DFT results

Within r2SCAN, monoclinic ZnCd3MgTe5 [Cm, No. 8] (+2% biaxial strain in the (001) plane) is found to have a hole mass (harmonic mean over directions) of 0.270 m_e, an energy relative to the unstrained cell of 4.244 meV/atom and a mean in-plane stress, positive in tension of 1.060 GPa.

monoclinic AuS [C2/m, No. 12] was studied in r2SCAN+rVV10, where its computed band gap equals 0.00 eV.

tetragonal FePt3 [P4/mmm, No. 123] (+3.6% biaxial strain in the (001) plane) was studied in PW91, where its computed band gap equals 0.00 eV.

Within r2SCAN+rVV10, rhombohedral MgGeN2 [R3m, No. 160] (remark: doubtful) is found to have a hole mass (harmonic mean over directions) of 0.548 m_e.

cubic SnRu3B [Pm-3m, No. 221] was studied in PBE, where its density equals 10.21 g/cm³, its energy above competing phases equals 137 meV/atom, its cohesive energy equals 5.98 eV/atom and its states at Fermi level equals 1.20 per eV per atom.

Within r2SCAN, tetragonal VCu2O4 [I41/amd, No. 141] (remark: the magnetic order is undecided) is found to have a magnetic moment of 0.00 μB per atom.

berndtite (SnS2) [P-3m1, No. 164] was studied in r2SCAN+rVV10, where its density equals 4.39 g/cm³, its energy above competing phases equals -86 meV/atom and its cohesive energy equals 3.73 eV/atom. Experiment gives SnS2 (P-3m1) a density of 4.5 g/cm³ (berndtite, synthetic) and a cohesive energy of 3.49 eV per atom (heats of formation).

Within r2SCAN+rVV10, trigonal Sc2CBr2 [P3m1, No. 156] is found to have a barrier to sliding of 1.00 meV/Å².

hexagonal La2O3 [P-3m1] was studied in PBE, where its computed band gap equals 3.86 eV. As measured, it has a band gap of 5.5 eV.

rhombohedral IrLi6KO6 [R-3m, No. 166] was studied in r2SCAN, where its computed least direct gap equals 0.24 eV.

Within DD-RSH-CAM, B2C [P4/mbm] is found to have a computed band gap of 3.55 eV.

Within PBEsol, tetragonal VZrB2 [P4/mmm, No. 123] is found to have a phonon-limited resistivity at 300 K of 9.7 μΩ cm.

tetragonal Ti2ZrN3 [I4/mmm, No. 139] was studied in r2SCAN, where its formation energy equals -1.89 eV per atom.

A two-dimensional (2D) nanosheet of hexagonal InS [P-6m2, No. 187] (1 layer) was studied in PET-MAD-S 1.6+D3(BJ) (machine-learned potential), where its cleavage energy equals 0.30 J/m².

hexagonal RhNaO2 [P63mc, No. 186] was studied in r2SCAN, where its computed band gap equals 1.76 eV. Measurements on RhNaO2 (R-3m) find a band gap of 1.8 eV (298 K, UV-vis diffuse reflectance).

trigonal AsTeI [P3m1, No. 156] was studied in optB86b-vdW, where its density equals 5.76 g/cm³ and its energy above competing phases equals -37 meV/atom.

Within r2SCAN+D4, hexagonal WSe2 [P-6m2, No. 187] is found to have a density of 8.34 g/cm³ and an energy above competing phases of 23 meV/atom. In the lab, WSe2 (2H, P63/mmc) shows a density of 9.35 g/cm³.

Within r2SCAN, SiGe:Zn (30% Ge, N_Zn = 10^15.4 cm⁻³, T_growth = 700 °C) is found to have a log10 of the holes per cm³ of 15.52 and a supersaturation of -0.0610 eV.

Hf2Zr2CN3 [R-3m] was studied in r2SCAN, for the best-conducting or the mean polarisation (remark: above a zero of ε1 at 2.75 eV that is too damped to count), where its energy of the lowest plasmon for the best-conducting or the mean polarisation equals 16.51 eV.

Within HSE06, A-site-ordered perovskite Cr4Cu3CeO12 is found to have a volume of 9.6 Å³ per atom.

rhombohedral Bi2TeF4 [R-3m, No. 166] was studied in r2SCAN (remark: without LO-TO splitting), where its highest zone-center phonon equals 324 cm⁻¹.

tetragonal MnLa3N5 [I4/mcm, No. 140] was studied in r2SCAN, where its largest atomic moment equals 0.83 μB, its magnetisation equals 0.09 T, its size of the spin polarisation at Fermi level equals 100 % and its lead of parallel spins over the best other order equals 25 meV per magnetic atom.

Within PBE+D3(BJ), CdCl2 [R-3m] is found to have a volume of 25.0 Å³ per atom. In the lab, it shows a volume of 24.94 Å³/atom (diffraction).

triclinic Pd3As5Br21 [P-1, No. 2] was studied in r2SCAN+rVV10, where its volume equals 31.0 Å³ per atom.

double perovskite LuBa2SbO6 was studied in r2SCAN, of the electrons alone, at long wavelengths, where its refractive index equals 2.010 and its birefringence equals 0.000.

Within r2SCAN, hexagonal Cu3Lu2LaSi3 [P-6m2, No. 187] is found to have a formation energy of -0.68 eV per atom.

cubic Zn3CdO4 [P-43m, No. 215] was studied in SevenNet-l3i5 (machine-learned potential), where its lowest optical phonon at the zone centre (negative if imaginary) equals 95.13 cm⁻¹.

Na7Bi2 [Pn-3m] was studied in PBE, where its volume equals 30.4 Å³ per atom.

Within PBEsol, orthorhombic InI [Cmcm, No. 63] (at 4 GPa) is found to have a transverse speed of sound in a polycrystal of 1.598 km/s and an elastic Debye temperature of 170.7 K.

hexagonal Sn3AgY5 [P63/mcm, No. 193] was studied in r2SCAN, where its magnetic moment equals 0.17 μB per atom.

β-GaSe [P63/mmc] (+2.25% shear strain between [1-100] and [0001]) was studied in PBE+D3(BJ), where its electron effective mass equals 0.11 electron masses. Experiment gives unstrained GaSe (hexagonal, P63/mmc) an electron mass of 1.6 m_e (along c).

hexagonal CuNb [P63/mmc, No. 194] was studied in SCAN, where its volume equals 16.0 Å³ per atom.